Simulation summary

Formula; Symmetry; Case; Theory; Remark; V/N [Å³/atom]; experiment
ordered Mo₀.₅W₀.₅N₂; P-6m2, hexagonal; -; DFT (r2SCAN); -; 10; -
NdMo₂O₇ (neodymium molybdenum oxide); Pnma, orthorhombic; -; DFT (r2SCAN); -; 13; -
intermetallic YPd₃Ag₂; Cmmm, orthorhombic; -; DFT (r2SCAN); -; 17; -
Pt₅S₃Se₆Te; P3m1, trigonal; -; rev-vdW-DF2; -; 20; -
CuFeHf2O6; Pc; -; r2SCAN+U; -; 12; -
Al₄GaN₄As; I-4m2, tetragonal; -; DFT (r2SCAN); -; 12; -
Zr₄PN₂S; P-6m2, hexagonal; -; DFT (r2SCAN); -; 15; -
GaB₂As₂Sb; I-4m2, tetragonal; -; PET-OMAD-S (machine-learned potential); -; 18; -
InTe (indium telluride); Immm, orthorhombic; -; DFT (r2SCAN); -; 30; InTe (Fm-3m): volume 29.22 Å³/atom (diffraction)
NbTa₂C₂ (niobium tantalum carbide); R-3m, rhombohedral; -; vdW-DF3-opt1; -; 13; -
Cs₂GaTaSe₃S₂; C2, monoclinic; -; r2SCAN+rVV10; -; 31; -
C₁₈H₃₄N₄NiO₁₄; P-1, triclinic; -; r2SCAN+rVV10; -; 9; -
Ca₃BiO₆ (calcium bismuth oxide); R-3, rhombohedral; -; DFT (r2SCAN); -; 15; -
α-quartz SiO₂; P3₂21, trigonal; -; SCAN+rVV10; -; 12; volume 12.58 Å³/atom (diffraction)
LaPtCuSi₂ (lanthanum platinum copper silicide); I-4m2, tetragonal; -; DFT (r2SCAN); -; 18; -
Li₂BeSiS₄; I-4, tetragonal; -; DFT (r2SCAN); -; 18; -
intermetallic Ti₂Pb; Cmcm, orthorhombic; -; PET-MAD-S 1.6 (machine-learned potential); doubtful: it relaxed to a cell whose proportions differ from the given one's by over 8%; 19; -
intermetallic Rh₂AgCu₃; P4/mmm, tetragonal; -; hybrid DFT (HSE06); doubtful; 14; -
Ta4Nb3; I4/mmm; -; MACE-MPA-0 (machine-learned potential); -; 18; -
Sr₄AsCl₅; C2/m, monoclinic; -; r2SCAN+rVV10; -; 31; -
Mg₃CdTeS₃; R3m, rhombohedral; +1% uniaxial strain along [11-20]; DFT (LDA); -; 25; -
TiSiSb; P4/nmm, tetragonal; -; DFT (r2SCAN); -; 18; -
intermetallic Mo₂WRh₅; Amm2, orthorhombic; -; rev-vdW-DF2; -; 14; -
LaMn₃AlN₄ (lanthanum manganese aluminum nitride); I4₁/a, tetragonal; -; DFT (r2SCAN); -; 12; -
MgHfN2; R-3m; -; SCAN; -; 11; -
Au₂GaSi₂ (gold gallium silicide); P-3m1, trigonal; -; DFT (r2SCAN); -; 20; -
KSrCu₂Cl₆ (potassium strontium copper chloride); P-1, triclinic; -; r2SCAN+rVV10; -; 29; -
BiGaTeO₆; P-31c, trigonal; -; DFT (r2SCAN); -; 13; -
NbMoS₃Se; P3m1, trigonal; +1.5% uniaxial strain along [11-20]; HSE06+D3(BJ); -; 18; -
intermetallic Ti₂TaNbMo₁₂; I4/mmm, tetragonal; -; DFT-PBEsol; -; 16; -
Cd2Mg5Te7; R3m; -; DFT (LDA); -; 33; -
Ag5BrI4; I4/mmm; -1% biaxial strain in the (110) plane; GFN1-xTB (tight binding); -; 28; -